Calculations on Re2TcSi2 (I4/mmm) with isotropic Eliashberg theory in r2SCAN yield a superconducting critical temperature T_c from the isotropic Eliashberg equations of 0.2 K.
Calculations on Fe2O2(CO3) (Cc) with GGA-PBE yield a largest atomic magnetic moment of 3.23 μB, a net magnetization of 0.00 T and a ferromagnetic stabilization energy relative to the lowest competing magnetic order of -548 meV per magnetic atom.
Experiment gives FeHO2 (orthorhombic) a density of 4.26 g/cm³ (298 K). With r2SCAN meta-GGA, we obtain for epsilon-FeHO2 a density of 4.46 g/cc, an E_hull (compound itself excluded from the hull) of 7 meV atom⁻¹ and a cohesive energy E_c of 4.61 eV/atom.
With GGA-PBE, we obtain for NiAs-type CuSn (-2.4% isotropic strain within the (0001) plane) a N(E) within ~0.2 eV of E_F of 0.338 states/eV per atom, an average Fermi velocity of 10.91 10⁵ m/s, a total energy per atom referenced to zero strain of 11.98 meV atom⁻¹ and an average of the two in-plane principal stresses (tension taken as positive) of -3.869 GPa.
Calculations on Cr2F6Na (P2_1) with r2SCAN+U yield a density of 3.45 g/cc and an E_hull (compound itself excluded from the hull) of 33 meV atom⁻¹.
Calculations on AlBaGeH (P3m1) (+2% isotropic strain within the (0001) plane) with LDA (VWN) yield a calculated band gap E_g of 0.58 eV.
Calculations on CuGa2Ir (P4/mmm) with r2SCAN meta-GGA yield a ρλ perpendicular to the c-axis of 20.57 10⁻¹⁶ Ω m² and a c-axis resistivity scaling figure of merit (ρ_0λ) of 9.155 10⁻¹⁶ Ω m².
Experiment gives AsNa3 (P63/mmc) a volume of 25.17 Å³/atom (diffraction). With r2SCAN meta-GGA, we obtain for AsNa3 (Fm-3m) a mean atomic volume of 22.1 Å3/atom.
With PBE0, we obtain for CaLi2O2 (P-3m1) a PBE0 band gap of 7.13 eV.
With r2SCAN+rVV10, we obtain for Th3SbN3F3 (R3m) a formation energy of -2.82 eV/atom.
With GGA-PBEsol, we obtain for the (010) face of Mo3N4Ta (C2/m) (d_slab = 7.2 Å) a nearest-neighbor distance averaged over all atoms of 2.090 Å, a film thickness t from the outermost nuclear positions of 5.551 Å and a smallest interatomic separation of 2.026 Å.
Calculations on ZnTe co-doped with 10^17.5 cm⁻³ As and 10^17.4 cm⁻³ O and grown at 700 °C with an anion share of 0 with VASP (PBEsol) yield a log₁₀ of the hole density in cm⁻³ of 17.49, a log₁₀ of the charge carried by compensating defects in e per cm³ of 12.55 and a dopant supersaturation of 0.716 eV.
Calculations on Ag3Cl4Cu (P-43m) with r2SCAN meta-GGA yield a formation energy of -0.57 eV/atom.
Experimentally, Pd (Fm-3m) at ambient pressure has a volume of 14.75 Å³/atom (diffraction). With GGA-PBE, we obtain for fcc Pd (under an applied pressure of 5 GPa) a mean atomic volume of 15.0 Å3/atom.
With r2SCAN meta-GGA, we obtain for BaIrSnF (P4/nmm) a shear modulus G of 28 GPa and a tensile modulus of 72 GPa.
Calculations on the (11-20) face of IrRu (R-3m) (d_slab = 5.4 Å) with PW91 yield a specific surface energy of 3.09 J m⁻².
Calculations on GaPd2Sb (P-6m2) (wavelength: 633, thickness: 10) with r2SCAN, from the optical spectrum yield a free-carrier plasma frequency ω_p of 6.96 eV.
With PET-OMat, quasi-harmonic to first order (on a structure that the potential relaxed and DFT didn't), we obtain for Hf6OsSb2 (P-62m) a mean linear thermal expansivity at 300 K calculated with a machine-learned force field (MLFF) of 6.2 10⁻⁶/K, a linear thermal expansivity α averaged over 300–1000 K with a machine-learned force field of 6.4 10⁻⁶/K, an axial thermal expansivity along a at T = 300 K using a machine-learned force field of 2.5 10⁻⁶/K, a linear thermal expansion coefficient along the b axis at 300 K from a machine-learned potential of 2.5 10⁻⁶/K and an axial thermal expansivity (1/c)(dc/dT) at 300 K from an ML potential of 13.6 10⁻⁶/K.
Measurements on GeSe (Pnma) find a volume of 22.91 Å³/atom (diffraction). Calculations on rhombohedral GeSe (R3m) with r2SCAN+rVV10 yield a mean atomic volume of 22.9 Å3/atom.
Calculations on LiZn2 (Cmcm) with r2SCAN meta-GGA yield a magnetization M of 0.00 Bohr magnetons per atom.
With PET-MAD-S 1.6 (machine-learned potential), we obtain for magnesite (CMgO3) (R-3c) (-0.8% isotropic strain within the (10-10) plane) a total energy per atom referenced to zero strain of 0.833 meV atom⁻¹ and an average of the two in-plane principal stresses (tension taken as positive) of -1.846 GPa.
Calculations on BrF (Cc) with r2SCAN+rVV10 yield a density of 3.75 g/cc and a cohesive energy E_c of 1.66 eV/atom.
With MACE-MPA-0 (machine-learned potential), we obtain for Al2NiRh (P4/mmm) a wavenumber of the lowest-lying optical phonon at the Brillouin zone centre (negative if imaginary) of 130.0 1/cm.
Calculations on RuPo2 (P-31m) with r2SCAN+rVV10 yield a mean atomic volume of 25.9 Å3/atom.